{"formula": "RbCdScSe3", "sg": "Cmcm", "xc": "r²SCAN+rVV10", "static dielectric constant κ": 18.7}
{"formula": "SrTiO3", "sg": "R3m, #160", "xc": "DFT-PBEsol", "static dielectric constant κ": 423.3, "measured": "SrTiO3 (Pm-3m): static permittivity = 310 (293 K)"}
{"formula": "K2MoO3F2", "sg": "Pna2_1, #33", "xc": "DFT-r2SCAN", "static dielectric constant κ": 9.1}
{"formula": "γ-TeO2", "sg": "P212121", "xc": "DFT-HSE06", "static dielectric constant κ": 14.0, "measured": "TeO2 (P41212): static permittivity = 23.4 (single crystal, 298 K)"}
{"formula": "TiO2-II", "case": "biaxially strained by +3% in the (010) plane", "xc": "DFT-PBE", "static dielectric constant κ": 631.0, "measured": "unstrained TiO2 (rutile, P42/mnm): static permittivity = 173 (single crystal, along the principal crystal axis)"}
{"formula": "BaLaAlO4", "sg": "I4mm, #107", "xc": "DFT-PBEsol", "static dielectric constant κ": 27.3}
{"formula": "half-Heusler LiZnP", "xc": "r²SCAN+rVV10", "static dielectric constant κ": 13.9, "measured": "static permittivity = 9.6 (zincblende)"}
{"formula": "B2NP", "sg": "Amm2, #38", "xc": "PBE+D3(BJ)", "remark": "doubtful", "static dielectric constant κ": 9.6}
{"formula": "HfZrO4", "sg": "P-4m2", "case": "+2.25% shear strain between [001] and [110]", "xc": "DFT-PBEsol", "static dielectric constant κ": 52.5, "measured": "Hf0.5Zr0.5O2 (ferroelectric orthorhombic, Pca21): static permittivity = 40 (film, 10 nm, C-V measurement)"}
{"formula": "Mg(SCN)2", "sg": "C2/m, #12", "xc": "r²SCAN+rVV10", "static dielectric constant κ": 5.7}
{"formula": "Sc3AlIn2N6", "sg": "P31m, #157", "xc": "DFT-PBEsol", "static dielectric constant κ": 13.1}
{"formula": "CdZnS2", "sg": "P-4m2", "case": "-1.5% biaxial strain in the (001) plane", "xc": "DFT-PBE", "static dielectric constant κ": 9.9}